Computed values

r²SCAN run on CoPt4 (space group I4/mmm), (101) surface, ending in Co over Pt and, on the other side, ending in Pt over Pt and Pt finished: average surface energy = 2.00 J m⁻², mean surface stress (fxx + fyy)/2 (tension positive) = 2.1 N/m
r²SCAN run on In3 La4 Ni2 (space group #10) finished: ε′(633 nm) = -1.2, imaginary permittivity ε″ at 633 nm = 21
GGA-PBEsol run on Ag1 Cu1(11-20) surface (space group #166), 8.3 Å thin film finished: work function = 4.4 eV
HSE run on m-LaNbO₄ finished: calculated minimum direct band gap = 5.42 eV [expt.: band gap 4.35 eV (monoclinic fergusonite, powder, UV-vis diffuse reflectance)]
r²SCAN run on Au1 Ca1 Ga1 Y1 (space group #99) finished: shear modulus G = 32.0 GPa, Young's modulus = 81.4 GPa, Poisson's ratio = 0.27, crystal density = 6.98 g/cc, bulk modulus under hydrostatic loading = 59.6 GPa, universal anisotropy index A^U = 0.34
r²SCAN with HSE06 band edges run on N2 S3 Y4 (space group #58), Vac(S) center, 4g position, fractional coordinates 0.3, 0.8, 0, growth environment where the defect forms most readily (remark: further charges may be stable) finished: defect formation energy at the valence band maximum (q = +2) = -1.89 eV, defect formation energy at the valence band maximum (q = +1) = 0.04 eV, defect formation energy at the valence band maximum (q = 0) = 2.11 eV
r²SCAN+D4 run on B2 O6 Te1 (space group #2) finished: magnetic moment = 0.0 μB per atom
r²SCAN run on Na3 O8 Sn1 Tl3 (space group #166) finished: principal EFG component Vzz at the Na site = -0.48 ×10²¹ V/m², asymmetry parameter of the electric field gradient at Na = 0.31, unsigned quadrupole coupling constant (QCC) of Na = 1.21 MHz, highest NQR transition frequency for Na = 0.617 MHz, principal EFG component Vzz at the Tl site = 15.7 ×10²¹ V/m², asymmetry parameter of the electric field gradient at Tl = 0.17
r²SCAN and r²SCAN+rVV10 run on Ag1 Ba1 Er1 Se3 (space group #63) finished: static dielectric constant ε0 = 16
r²SCAN+U run on Cu10 O6 Sr1 (space group #14) finished: crystal density = 5.68 g/cc, ΔE vs. competing phases = 30 meV per atom
r²SCAN+rVV10 run on Cd1 Mg2 Te3(132) surface (space group #44) finished: γ_surf = 0.4 J m⁻²
r²SCAN run on Al2 Ir1 Re2(105) surface (space group #139) finished: work function = 5.1 eV
a dielectric-dependent hybrid + SOC run on interface of SrSn₀.₅Zr₀.₅O₃ with strontium zirconate (substrate: PbSnO₃(001)) (remark: this method failed a lab check: barrier for electrons) finished: barrier height for electrons going from SrSn0.5Zr0.5O3 to SrZrO3 = -0.671 eV
r²SCAN run on Ca₃Rh₂Ge₃O₁₂ garnet finished: root-mean-square displacement of Ca along one axis at 0 K = 0.047 Å, root-mean-square displacement of Rh along one axis at 0 K = 0.029 Å, root-mean-square displacement of Ge along one axis at 0 K = 0.034 Å, root-mean-square displacement of O along one axis at 0 K = 0.053 Å
r²SCAN run on P2 Ta1 Ti1 (space group #164) finished: ωp = 4.24 eV, root-mean-square Fermi velocity = 4.04 ×10⁵ m/s, interconnect figure of merit ρλ = 11.4 ×10⁻¹⁶ Ω m², min. plasma freq. = 4.04 eV, maximum plasma energy ħω_p = 4.62 eV, ρλ along the most favorable axis = 9.42 ×10⁻¹⁶ Ω m²
r²SCAN run on Ge3 Ir1 La1 (space group #107), Vac(Ge)⁰ center, under Ge-rich growth conditions, 2a site at x = 0, y = 0, z = 0.58 finished: formation energy before geometry optimization = 1.98 eV, change in total magnetic moment = 0.0 Bohr magnetons
r²SCAN+U run on Ba2 Co2 F9 Fr1 (space group #160) finished: hole eff. mass (ab plane) = 31 m0
r²SCAN+U run on B2 Co1 O6 Sn1(01-12) surface (space group #148), terminated by half a plane of O, with half a plane of B₂O₂, half a plane of O and CoSn beneath finished: atom-projected moment m of the Co atoms closest to the surface = 2.61 Bohr magnetons
r²SCAN+rVV10 run on Ag1 Cl6 Na2 Tl3 (space group #12) finished: principal EFG component Vzz at the Na site = 0.23 ×10²¹ V/m², asymmetry parameter of the electric field gradient at Na = 0.01, unsigned quadrupole coupling constant (QCC) of Na = 0.577 MHz, highest NQR transition frequency for Na = 0.289 MHz, principal EFG component Vzz at the Ag site = 1.36 ×10²¹ V/m², asymmetry parameter of the electric field gradient at Ag = 0.12
r²SCAN run on D022 NbPd₃ (space group #139) finished: average volume per atom = 15 Å³/atom [expt.: volume 14.90 Å³/atom (diffraction)]
r²SCAN with HSE06 band edges run on moganite (SiO₂) (space group #15), Liᵢ center (remark: further charges may be stable) finished: no-phonon line energy for hole trapping by the defect in charge state 0 = 6.32 eV, dFC (hole capture, initial charge state 0) = 3.05 eV, average phonon energy ⟨ħω⟩ for hole trapping at a defect of charge 0 = 69 meV, lower bound on the Huang–Rhys factor S for hole capture in charge state 0 = 44.5, classical hole capture barrier (q = 0) = 0.88 eV, vertical emission energy for radiative hole capture by the 0 state = 3.27 eV
r²SCAN with HSE06 band edges run on Cs5BiMo4O16 (space group C2/c), Bi on Mo's site, site 8f at 0.21 0.31 0.64, in the growth that favours it most finished: formation energy with the Fermi level at midgap = 3.29 eV
HSE run on kotulskite (PdTe) (space group P63/mmc), (10-10) surface, 3.6 Å film finished: density of states N(E) averaged over approximately EF ± 0.2 eV = 0.386 states/eV per atom
r²SCAN run on La3Pd4Zn2 (space group C2/m) finished: average volume per atom = 22 Å³/atom